PET-OMAD-S (machine-learned potential) predicts that ordered Ga₀.₅Al₀.₅As (P3m1) has a cell volume per atom of 23 Å^3/atom. PBE predicts that Ti₃Nb₃Sn₂ (C222₁) has a cell volume per atom of 18 Å^3/atom. r2SCAN predicts that LaLu5Pd4 (P4/mmm) has a cell volume per atom of 23 Å^3/atom. In experiments on SrF2 (Fm-3m) at ambient pressure, the volume is 16.26 Å³/atom (diffraction). LDA predicts that fluorite-type SrF₂ (at 6 GPa) has a cell volume per atom of 14 Å^3/atom. r2SCAN predicts that Ca₂Au₂Bi (Cmmm) has a cell volume per atom of 25 Å^3/atom. r2SCAN gives PbCdS₂ (R-3m) a cell volume per atom of 23 Å^3/atom. r²SCAN+D4 predicts that LiAuC₂ (P-6m2) has a cell volume per atom of 16 Å^3/atom. r2SCAN predicts that SrAlHO₂ (Ima2) has a cell volume per atom of 11 Å^3/atom.